Calculated properties

With BEEF-vdW, we obtain for cubic RhCd (No. 221) (compare: mixture) a BEEF-vdW formation energy of -0.094 eV/atom, a BEEF-vdW ensemble spread in E_form of 0.088 eV/atom, a spread of ΔE = E − E(competing-phase mixture) of 62 meV per atom and a fraction of the ensemble in which it is lower in energy than the mixture of competing phases of 32 %.
With r²SCAN, we obtain for trigonal BaCd2P2 (No. 164) an electron DOS mass of 0.37 mₑ, a lightest principal electron mass of 0.13 mₑ, a heaviest principal electron mass of 3.97 mₑ, an energy of the next band above the CBM at the same k-point, relative to the CBM of 1.08 eV, a m*_DOS,h of 0.84 mₑ and a smallest principal effective mass of holes of 0.36 mₑ.
With GGA-PBE, we obtain for hawleyite (cadmium monosulfide) a ΔE_f of -0.66 eV/atom. As measured, it has a formation enthalpy of -147.6 kJ/mol, or -0.7651 eV/atom (powder, 298 K, oxide melt drop solution calorimetry).
Calculations on Ti6BP2 (P-62m) with r²SCAN yield a current spin polarization (I_maj − I_min)/(I_maj + I_min) of 0.0 %.
With HSE, we obtain for BiCdSe2Br (Pnma) a calculated VBM–CBM gap of 2.20 eV.
Calculations on orthorhombic CsHgTeF (No. 36) with r2SCAN+rVV10 yield a calculated VBM–CBM gap of 0.76 eV.
With r²SCAN, we obtain for monoclinic LaCuSe2 (No. 14) a volume per atom of 23.4 Å^3/atom. Experiment gives LaCuSe2 (P21/c) a volume of 23.06 Å³/atom (diffraction).
Calculations on orthorhombic HfMnH3 (No. 63) with PBEsol+DMFT at 600 K with a fixed double counting yield a magnetic-ion character at the poorer band edge in DMFT, set to 0 if gapless or if a wide band determines the gap of 0.0 %.
With GGA-PBEsol, we obtain for hexagonal HfNbC2 (No. 187) a lowest zone-center optical phonon frequency (negative if imaginary) of 94.96 cm-1.
Calculations on monoclinic Hg2PCl2 (No. 12) with r2SCAN+rVV10 yield a calculated VBM–CBM gap of 1.93 eV.
With r²SCAN, we obtain for hexagonal TaCo3 (No. 194) a ρ of 12.46 g/cc, an energy relative to competing phases of 25 meV per atom and a density of states at the Fermi level of 0.60 per eV per atom. When TaCo3 (α, Cu3Au type, Pm-3m) is measured, the density is 12.25 g/cm³ (X-ray density, metastable phase, X-ray diffraction).
Calculations on the point defect H_i^{0} in orthorhombic W2GeSi3 (No. 65) (24-atom supercell) with r2SCAN+D3(BJ)+SOC yield a near-Fermi-level density of states (DOS, window half-width ≈ 0.4 eV) of 0.147 states/eV per atom.